Computed values

formula  space group  experiment  theory  remark  result
YRh4B4  P42/nmc  Debye temperature 505 K (calorimetric, low-temperature specific heat)  r²SCAN  metallic, and in good metals electrons carry most of the heat  electronic thermal conductivity κe at 300 K estimated using the Wiedemann-Franz law 9.9 W/(m·K); B/G ratio 2.40; longitudinal elastic wave velocity (vl) 6.62 km s⁻¹; transverse speed of sound 3.42 km s⁻¹; Debye sound velocity vD 3.83 km s⁻¹; Debye temperature 504 K; amorphous limit of the lattice thermal conductivity 1.5 W/(m·K)
Ta2VC2  R-3m  -  r²SCAN  metallic, and in good metals electrons carry most of the heat  electronic thermal conductivity κe at 300 K estimated using the Wiedemann-Franz law 45 W/(m·K); B/G ratio 1.57; longitudinal elastic wave velocity (vl) 6.41 km s⁻¹; transverse speed of sound 3.76 km s⁻¹; Debye sound velocity vD 4.17 km s⁻¹; Debye temperature 544 K; amorphous limit of the lattice thermal conductivity 1.5 W/(m·K)
Sc3Ir2Cu  Cmmm  -  r²SCAN  metallic, and in good metals electrons carry most of the heat  electronic thermal conductivity κe at 300 K estimated using the Wiedemann-Franz law 58 W/(m·K); B/G ratio 2.41; longitudinal elastic wave velocity (vl) 4.85 km s⁻¹; transverse speed of sound 2.50 km s⁻¹; Debye sound velocity vD 2.80 km s⁻¹; Debye temperature 326 K; amorphous limit of the lattice thermal conductivity 0.84 W/(m·K)
Sr3Zn  P4/mmm  -  r²SCAN  metallic, and in good metals electrons carry most of the heat  electronic thermal conductivity κe at 300 K estimated using the Wiedemann-Franz law 30 W/(m·K); B/G ratio 1.49; longitudinal elastic wave velocity (vl) 3.17 km s⁻¹; transverse speed of sound 1.89 km s⁻¹; Debye sound velocity vD 2.09 km s⁻¹; Debye temperature 179 K; amorphous limit of the lattice thermal conductivity 0.32 W/(m·K)
Ca5Pd2  C2/c  -  r²SCAN  metallic, and in good metals electrons carry most of the heat  electronic thermal conductivity κe at 300 K estimated using the Wiedemann-Franz law 27 W/(m·K); B/G ratio 2.14; longitudinal elastic wave velocity (vl) 4.00 km s⁻¹; transverse speed of sound 2.14 km s⁻¹; Debye sound velocity vD 2.39 km s⁻¹; Debye temperature 229 K; amorphous limit of the lattice thermal conductivity 0.48 W/(m·K)
Sr2NiCu  R3m  -  r²SCAN+rVV10  metallic, and in good metals electrons carry most of the heat  κe at 300 K (Wiedemann–Franz, r2SCAN) 64 W/(m·K); B/G ratio 2.37; longitudinal elastic wave velocity (vl) 3.21 km s⁻¹; transverse speed of sound 1.67 km s⁻¹; Debye sound velocity vD 1.87 km s⁻¹; Debye temperature 180 K; amorphous limit of the lattice thermal conductivity 0.38 W/(m·K)
YPd2Si  Pnma  -  r²SCAN  metallic, and in good metals electrons carry most of the heat  electronic thermal conductivity κe at 300 K estimated using the Wiedemann-Franz law 11 W/(m·K); B/G ratio 2.62; longitudinal elastic wave velocity (vl) 5.12 km s⁻¹; transverse speed of sound 2.58 km s⁻¹; Debye sound velocity vD 2.89 km s⁻¹; Debye temperature 331 K; amorphous limit of the lattice thermal conductivity 0.85 W/(m·K)
YZr4N4  I4/m  -  r²SCAN  metallic, and in good metals electrons carry most of the heat  electronic thermal conductivity κe at 300 K estimated using the Wiedemann-Franz law 23 W/(m·K); B/G ratio 1.57; longitudinal elastic wave velocity (vl) 7.40 km s⁻¹; transverse speed of sound 4.34 km s⁻¹; Debye sound velocity vD 4.81 km s⁻¹; Debye temperature 594 K; amorphous limit of the lattice thermal conductivity 1.5 W/(m·K)